crystal & symmetry & observed & functional & result \\
\hline
BiFeO₄ (bismuth iron oxide) & Cmmm & - & r2SCAN+U & calculated min. direct gap 0.60 eV \\
β-magnesium molybdate & - & optical gap 4.97 eV (the energy at which the edge's Urbach tails converge, from 100 to 500 K, by optical absorption, on a single crystal) & HSE06 & calculated min. direct gap 5.23 eV; calculated band gap with SOC 5.20 eV \\